DFT results

| formula | symmetry | system | functional | remark | result | experimental value |
|---|---|---|---|---|---|---|
| Tl4BiPa3O12 | Im-3m | - | r2SCAN meta-GGA | - | calculated band gap 1.19 eV | - |
| yttrium magnesium oxide YMg2O3 | Immm | - | r2SCAN meta-GGA | - | density 4.56 g/cm³; energy above competing phases 344 meV/atom; cohesive energy 5.43 eV/atom; states at Fermi level 0.12 per eV per atom | - |
| cesium bismuth nitride CsBiN | C2/m | -1% equibiaxial strain in (010) | HSE06 hybrid DFT | doubtful: it relaxed to a cell whose proportions differ from the given one's by over 8% | volume 41.4 Å³ per atom | - |
| Sc2MgIr4In | P4/mmm | - | r2SCAN meta-GGA | - | mean Bader basin volume (Sc) 9.2 Å³; mean Bader basin volume (Mg) 5.0 Å³; mean Bader basin volume (Ir) 22.8 Å³; mean Bader basin volume (In) 14.1 Å³ | - |
| silver metaborate (AgBO2) | I-42d | p-type transport | HSE06+SOC | - | Seebeck coefficient at 900 K (doping 1e+18 per cm³) 896 μV/K; Seebeck coefficient at 900 K (doping 1e+19 per cm³) 697 μV/K; Seebeck coefficient at 900 K (doping 1e+20 per cm³) 499 μV/K; Seebeck coefficient at 900 K (doping 1e+21 per cm³) 303 μV/K | - |
| tungsten vanadium selenide WV3Se8 | Cm | ultrathin sheet, 2 monolayers | r²SCAN+D3(BJ) | - | cleavage energy 0.47 J/m² | - |
| intermetallic MgRuSn4 | I4/mcm | - | r²SCAN+SOC | The undoped crystal's own electrons and holes change the coefficient by 10 μV/K or more up to 10²¹ per cm³ at 300 K, up to 10²¹ at 600 K and up to 10²¹ at 900 K, and the second set's often at heavier doping and lower temperature too. Those values, of which some even have their sign reversed, hang on the overlap, and on giving electrons and holes the same relaxation time. HSE06 gives these bands no gap | undoped Seebeck coefficient with scattering by density of states (300 K) 65 μV/K; undoped Seebeck coefficient with scattering by density of states (600 K) 83 μV/K; undoped Seebeck coefficient with scattering by density of states (900 K) 83 μV/K | - |
| intermetallic WFe3 | Cmcm | - | r2SCAN meta-GGA | - | density 11.56 g/cm³; energy above competing phases 152 meV/atom; cohesive energy 5.34 eV/atom; states at Fermi level 0.72 per eV per atom | - |
| SrAl2O4 | C2 | - | r2SCAN meta-GGA | - | volume 13.8 Å³ per atom | SrAl2O4 (P21): volume 13.71 Å³/atom (diffraction) |
| manganese arsenide Mn3As2 | Cmc21 | - | r2SCAN meta-GGA | - | states at the Fermi level 0.22 per eV per atom | - |
| sodium indium selenide NaInSe2 | R-3m | - | r2SCAN meta-GGA | - | shear modulus 27.0 GPa; Young's modulus 67.0 GPa; Poisson ratio 0.24; density 5.10 g/cm³; hydrostatic bulk modulus 42.6 GPa; universal anisotropy index 0.21 | - |
| intermetallic Mn2FeAl3 | P4/mmm | Tl substituting for Al (13-fold site), 1 of 12 replaced | HISS | - | density of states within about 0.4 eV of the Fermi level 0.269 states/eV per atom; spin polarisation near the Fermi level -44.64 %; net spin moment of the cell 33.08 μB; largest spin moment on one atom 4.067 μB | - |
| Cd3GeI8 | R-3m | +0.5% biaxial strain in the (0001) plane | r²SCAN+rVV10 | - | volume 36.2 Å³ per atom | - |
| strontium platinum oxide Sr3Pt2O6 | C2/c | - | r2SCAN meta-GGA | - | r2SCAN gap without the coupling 2.24 eV | - |
| TaS2BrCl | P-1 | - | r²SCAN+rVV10 | - | energy of formation -1.09 eV per atom | - |
| As3Se7 glass | - | - | r²SCAN+rVV10 | a learned potential made the glass | density 4.37 g/cm³ | - |